First-principles data

BaY$_{2}$Mg$_{3}$ (No. 123) was studied in DFT (r2SCAN) (remark: metallic, and in good metals electrons carry most of the heat), where its bulk over shear modulus equals 1.74, its longitudinal sound speed equals 3.95 km/s, its transverse sound speed equals 2.26 km/s, its mean sound speed equals 2.51 km/s, its Debye temperature equals 236 K and its minimum lattice thermal conductivity equals 0.47 W/(m K). Within DFT (r2SCAN), SrSnSi$_{3}$O$_{9}$ (No. 188) is found to have a bulk over shear modulus of 2.17, a longitudinal sound speed of 7.08 km/s, a transverse sound speed of 3.78 km/s, a mean sound speed of 4.23 km/s, a Debye temperature of 530 K and a minimum lattice thermal conductivity of 1.4 W/(m K). Tb$_{2}$Ru$_{3}$Ge$_{5}$ (No. 72) was studied in DFT (r2SCAN) (remark: metallic, and in good metals electrons carry most of the heat), where its bulk over shear modulus equals 1.91, its longitudinal sound speed equals 5.20 km/s, its transverse sound speed equals 2.89 km/s, its mean sound speed equals 3.21 km/s, its Debye temperature equals 368 K and its minimum lattice thermal conductivity equals 0.90 W/(m K). Within DFT (r2SCAN), Ga$_{2}$GeV$_{12}$S$_{24}$ (No. 44) is found to have a bulk over shear modulus of 1.48, a longitudinal sound speed of 5.97 km/s, a transverse sound speed of 3.56 km/s, a mean sound speed of 3.94 km/s, a Debye temperature of 450 K and a minimum lattice thermal conductivity of 1.1 W/(m K). Within DFT (r2SCAN), MoFeNi$_{2}$ (No. 139) (remark: metallic, and in good metals electrons carry most of the heat) is found to have a bulk over shear modulus of 2.33, a longitudinal sound speed of 6.01 km/s, a transverse sound speed of 3.14 km/s, a mean sound speed of 3.51 km/s, a Debye temperature of 457 K and a minimum lattice thermal conductivity of 1.3 W/(m K). Within DFT (r2SCAN), Ca2Au2In3 (C2/m) (remark: metallic, and in good metals electrons carry most of the heat) is found to have a bulk over shear modulus of 2.50, a longitudinal sound speed of 3.40 km/s, a transverse sound speed of 1.74 km/s, a mean sound speed of 1.95 km/s, a Debye temperature of 200 K and a minimum lattice thermal conductivity of 0.46 W/(m K). Within DFT (r2SCAN), AgScCr$_{2}$O$_{8}$ (No. 119) is found to have a bulk over shear modulus of 3.50, a longitudinal sound speed of 5.97 km/s, a transverse sound speed of 2.71 km/s, a mean sound speed of 3.06 km/s, a Debye temperature of 394 K and a minimum lattice thermal conductivity of 1.2 W/(m K). ekanite (Ca$_{2}$ThSi$_{8}$O$_{20}$) was studied in DFT (r2SCAN), where its bulk over shear modulus equals 2.41, its longitudinal sound speed equals 7.63 km/s, its transverse sound speed equals 3.94 km/s, its mean sound speed equals 4.41 km/s, its Debye temperature equals 551 K and its minimum lattice thermal conductivity equals 1.5 W/(m K). Cd$_{3}$Al$_{2}$Si$_{3}$O$_{12}$ (No. 230) was studied in DFT (r2SCAN), where its bulk over shear modulus equals 1.95, its longitudinal sound speed equals 7.53 km/s, its transverse sound speed equals 4.16 km/s, its mean sound speed equals 4.63 km/s, its Debye temperature equals 633 K and its minimum lattice thermal conductivity equals 1.9 W/(m K). AuO (No. 15) was studied in DFT (r2SCAN), where its bulk over shear modulus equals 3.17, its longitudinal sound speed equals 3.14 km/s, its transverse sound speed equals 1.48 km/s, its mean sound speed equals 1.66 km/s, its Debye temperature equals 197 K and its minimum lattice thermal conductivity equals 0.53 W/(m K). Within DFT (r2SCAN), Ba$_{6}$Rh$_{2}$Te (No. 162) (remark: metallic, and in good metals electrons carry most of the heat) is found to have a bulk over shear modulus of 2.97, a longitudinal sound speed of 2.49 km/s, a transverse sound speed of 1.20 km/s, a mean sound speed of 1.35 km/s, a Debye temperature of 112 K and a minimum lattice thermal conductivity of 0.21 W/(m K). CuFe$_{2}$Rh$_{3}$S$_{8}$ (No. 160) was studied in DFT (r2SCAN), where its bulk over shear modulus equals 2.28, its longitudinal sound speed equals 5.70 km/s, its transverse sound speed equals 3.00 km/s, its mean sound speed equals 3.36 km/s, its Debye temperature equals 388 K and its minimum lattice thermal conductivity equals 0.98 W/(m K). Within DFT (r2SCAN), YMg2Au2Ga2 (R-3m) (remark: metallic, and in good metals electrons carry most of the heat) is found to have a bulk over shear modulus of 2.24, a longitudinal sound speed of 4.00 km/s, a transverse sound speed of 2.11 km/s, a mean sound speed of 2.36 km/s, a Debye temperature of 259 K and a minimum lattice thermal conductivity of 0.62 W/(m K). Within DFT (r2SCAN), YSc$_{3}$C$_{2}$Se$_{2}$ (No. 156) is found to have a bulk over shear modulus of 1.44, a longitudinal sound speed of 6.82 km/s, a transverse sound speed of 4.10 km/s, a mean sound speed of 4.53 km/s, a Debye temperature of 521 K and a minimum lattice thermal conductivity of 1.2 W/(m K). Within DFT (r2SCAN), EuPd$_{3}$ (No. 221) (remark: metallic, and in good metals electrons carry most of the heat) is found to have a bulk over shear modulus of 2.77, a longitudinal sound speed of 3.91 km/s, a transverse sound speed of 1.93 km/s, a mean sound speed of 2.17 km/s, a Debye temperature of 246 K and a minimum lattice thermal conductivity of 0.63 W/(m K). Within DFT (r2SCAN), CoNi$_{2}$InN (No. 123) (remark: metallic, and in good metals electrons carry most of the heat) is found to have a bulk over shear modulus of 2.87, a longitudinal sound speed of 5.69 km/s, a transverse sound speed of 2.78 km/s, a mean sound speed of 3.12 km/s, a Debye temperature of 414 K and a minimum lattice thermal conductivity of 1.2 W/(m K). Within r2SCAN+rVV10, Y$_{5}$Te$_{5}$S$_{2}$ (No. 12) (remark: metallic, and in good metals electrons carry most of the heat) is found to have a bulk over shear modulus of 2.10, a longitudinal sound speed of 4.34 km/s, a transverse sound speed of 2.34 km/s, a mean sound speed of 2.61 km/s, a Debye temperature of 253 K and a minimum lattice thermal conductivity of 0.53 W/(m K). Experiment gives Co2MnGa (L21 full Heusler, Fm-3m) a Debye temperature of 360 K (single crystal, calorimetric, specific heat). Within DFT (r2SCAN), Co$_{2}$MnGa (No. 123) (remark: metallic, and in good metals electrons carry most of the heat) is found to have a bulk over shear modulus of 1.96, a longitudinal sound speed of 5.96 km/s, a transverse sound speed of 3.28 km/s, a mean sound speed of 3.66 km/s, a Debye temperature of 482 K and a minimum lattice thermal conductivity of 1.4 W/(m K). NdS (Fm-3m) was studied in DFT (r2SCAN) (remark: metallic, and in good metals electrons carry most of the heat), where its bulk over shear modulus equals 2.25, its longitudinal sound speed equals 4.90 km/s, its transverse sound speed equals 2.59 km/s, its mean sound speed equals 2.90 km/s, its Debye temperature equals 300 K and its minimum lattice thermal conductivity equals 0.68 W/(m K). Within DFT (r2SCAN), BaSi$_{2}$TeO$_{8}$ (No. 12) is found to have a bulk over shear modulus of 1.45, a longitudinal sound speed of 5.52 km/s, a transverse sound speed of 3.31 km/s, a mean sound speed of 3.66 km/s, a Debye temperature of 451 K and a minimum lattice thermal conductivity of 1.2 W/(m K). As measured, LuRu2 (P63/mmc) has a Debye temperature of 250 K (calorimetric, T³ term of the low-temperature heat capacity). LuRu2 (P63/mmc) was studied in DFT (r2SCAN) (remark: metallic, and in good metals electrons carry most of the heat), where its bulk over shear modulus equals 3.88, its longitudinal sound speed equals 4.56 km/s, its transverse sound speed equals 2.00 km/s, its mean sound speed equals 2.25 km/s, its Debye temperature equals 261 K and its minimum lattice thermal conductivity equals 0.72 W/(m K). Ta2WRh9 (P4/mmm) was studied in DFT (r2SCAN) (remark: metallic, and in good metals electrons carry most of the heat), where its bulk over shear modulus equals 1.73, its longitudinal sound speed equals 6.05 km/s, its transverse sound speed equals 3.45 km/s, its mean sound speed equals 3.84 km/s, its Debye temperature equals 471 K and its minimum lattice thermal conductivity equals 1.2 W/(m K). Within DFT (r2SCAN), CaLaMg2Co (P4/mmm) (remark: metallic, and in good metals electrons carry most of the heat) is found to have a bulk over shear modulus of 1.53, a longitudinal sound speed of 4.39 km/s, a transverse sound speed of 2.59 km/s, a mean sound speed of 2.87 km/s, a Debye temperature of 284 K and a minimum lattice thermal conductivity of 0.59 W/(m K). ScVO$_{2}$(SeO$_{3}$)$_{2}$ (No. 14) was studied in DFT (r2SCAN), where its bulk over shear modulus equals 1.26, its longitudinal sound speed equals 4.45 km/s, its transverse sound speed equals 2.76 km/s, its mean sound speed equals 3.05 km/s, its Debye temperature equals 380 K and its minimum lattice thermal conductivity equals 0.98 W/(m K).